DFT results

crystal & symmetry & system & functional & remark & calculated band gap [eV] & experiment \\
\hline
massicot (PbO) & - & - & B3LYP & - & 3.47 & band gap 2.5 eV (orthorhombic beta) \\
Cu$_{2}$MgSiTeSe$_{3}$ & Cm & - & HSE06 hybrid DFT & - & 1.78 & - \\
InSe & Pnnm & - & AK13 & - & 1.59 & InSe (phase not stated): band gap 1.25 eV \\
CuMg$_{2}$GaS$_{4}$ & I-42m & - & B3LYP & - & 3.17 & - \\
Mg$_{2}$CdI$_{6}$ & C2/m & - & HSE06+D3 & - & 3.47 & - \\
Pb6SSe4Te & P3m1 & +1.2% biaxial strain in the (0001) plane & HSE06 hybrid DFT & - & 0.77 & - \\
CsTeSe$_{3}$ & P2$_{1}$/c & - & HSE06 hybrid DFT & - & 1.30 & - \\
ScSiO & R-3m & - & evGW0@PBEsol & - & 1.13 & - \\
K3SeO4F & P-43m & on the lattice of K3TeO4F & HSE06 hybrid DFT & - & 5.95 & - \\
CuSiO3·H2O & R-3 & - & HSE06 hybrid DFT & - & 4.31 & band gap 3.8 eV (rhombohedral dioptase, hexahydrate, powder, 300 K, UV-VIS reflectance) \\
K2In3GaBr6 & C2/m & - & HSE06 hybrid DFT & - & 2.62 & - \\
ScHf$_{2}$Zr$_{3}$N$_{6}$ & C2/m & - & HISS & - & 0.00 & - \\
Rb2UF6 & P-62m & - & PBEsol+SOC & doubtful & 0.00 & - \\
tetragonal VIr(101) surface & - & 4.4 Å film & DFT-LDA & - & 0.00 & - \\
Rb$_{2}$PdCl$_{3}$F & Amm2 & - & HSE06 hybrid DFT & - & 3.23 & - \\
CsVO$_{3}$ & Pbcm & on the r2SCAN structure & LC-ωPBE & - & 10.32 & optical gap 3.4 eV (approximate absorption edge) \\